Task: estimate the G0W0+BSE result for GaNbO4 [I-4] (+2% uniaxial strain along [110]).
Answer: E_b^exc of the direct-exciton ground state 2.543 eV, E_opt (first bright exciton) 5.255 eV and BSE refractive index at 589 nm 1.635

Task: estimate the r2SCAN+rVV10 result for C9H10CuN6O [P-1].
Answer: energy above hull (E_hull) 276 meV/atom, E_coh 4.77 eV/atom and density ρ 1.83 g/cc

Task: estimate the r2SCAN shifted to the HSE06 gap result for NaNdTiO4 [P4/nmm] (remark: 4f levels left out).
Answer: direct-transition absorption onset at α = 1 × 10⁴ cm⁻¹ 4.55 eV, computed absorption onset relative to the band gap 0.26 eV, direct-transition absorption onset at α = 10 × 10⁴ cm⁻¹ 5.66 eV, direct absorption coefficient at 589 nm 0.00 per μm and maximum theoretical PV efficiency for a 0.5-micrometer-thick absorber (direct absorption only) 0.0 %

Task: estimate the r2SCAN+D4 result for a neutral Cu-on-Mg antisite defect (Cu(Mg)) (site 1 of 3) in Cu1 Ga1 Mg6 O8 [No. 123] (32-atom host supercell, chemical potentials taken from the elemental phases) (remark: doubtful: it includes the strain energy of another functional's geometry).
Answer: formation enthalpy 4.2 eV

Task: estimate the r2SCAN+rVV10 with HSE06 band edges result for a TiC(100) [Fm-3m] contact on LaOBr(001) [P4/nmm] (remark: this method failed a lab check: a barrier's change between two metals on one substrate).
Answer: n-type Schottky barrier 1.35 eV and p-type Schottky barrier 3.67 eV

Q: What does r²SCAN give for delafossite CuTaN2 [No. 166]?
A: The magnitude of C_Q(Ta) is 1083 MHz, the highest Ta NQR frequency is 232 MHz, the V_zz at the N nucleus is 1.22 ×10²¹ V/m², the EFG asymmetry (N) is 0.00, the magnitude of C_Q(N) is 0.601 MHz and the highest N NQR frequency is 0.450 MHz.

Q: What does strained cells' levels (r2SCAN, without spin-orbit coupling) give for O5 Te2 [No. 4]?
A: The CBM deformation potential E_def is 5.2 eV.

Experiment gives Cu3 Ti2 (P4/nmm) a formation enthalpy of -46.8 kJ/mol (calorimetry).
Q: What does LDA give for Cu3 Ti2 [No. 129] (remark: doubtful: it includes the strain energy of another functional's geometry)?
A: The E_f is -0.1 eV/atom.

Q: What does HSE06+SOC give for Al0.125In0.875Sb/Ga0.3125In0.6875Sb on Al0.125In0.875Sb(001) (remark: a layer has next to no gap)?
A: The conduction band offset E_c(Ga0.3125In0.6875Sb) − E_c(Al0.125In0.875Sb) is -0.245 eV, the valence band offset E_v(Al0.125In0.875Sb) − E_v(Ga0.3125In0.6875Sb) is -0.109 eV, the computed energy gap of Al0.125In0.875Sb is 0.305 eV and the computed energy gap of Ga0.3125In0.6875Sb is -0.048 eV.

Task: estimate the r²SCAN result for Ba1 Ca1 O6 Sn2 [No. 31].
Answer: m_h* along b 2.6 m_0, c-axis hole mass m_h,c 3.5 m_0 and hole effective mass along the a axis 6.4 m_0

Q: What does r2SCAN shifted to the HSE06 gap give for kuznetsovite (Hg3(AsO4)Cl)?
A: The static refractive index n(0) is 2.25, the high-frequency relative permittivity is 5.08, the n(589 nm) is 2.39, the Abbe coefficient is 11, the direct-transition absorption onset at α = 1 × 10⁴ cm⁻¹ is 3.47 eV and the computed absorption onset relative to the band gap is 0.13 eV.

Q: What does r2SCAN+rVV10 give for Bi2 Ga1 La1 [No. 123]?
A: The number of electrons in occupied 5d states per La atom is 2.2, the number of electrons in occupied 4f states per La atom is 0.2, the occupied La 4f band centre relative to E_F is -1.26 eV, the number of electrons in occupied 4s states per Ga atom is 1.5, the occupied Ga 4s band centre relative to E_F is -5.53 eV and the number of electrons in occupied 4p states per Ga atom is 1.7.

Q: What does r²SCAN give for Cu1 In1 La1 Pd1 [No. 160]?
A: The E_f is -0.6 eV/atom.

Q: What does r²SCAN give for Al1 Cr4 V1 [No. 123]?
A: The saturation magnetization is 0.40 T and the spin polarization of the density of states at the Fermi level is 32 %.

Q: What does MACE-MPA-0 (machine-learned potential) give for CsKCaBrI3 [Imm2]?
A: The minimum optical phonon frequency ω_min at the Γ point (imaginary modes negative) is -25.01 cm^-1.

Q: What does dielectric-dependent PBE0 give for the amorphous Zr0.9Sc0.1O1.95/InAs interface (remark: a learned potential made the glass; this method failed its lab check)?
A: The computed E_g,ins is 5.621 eV.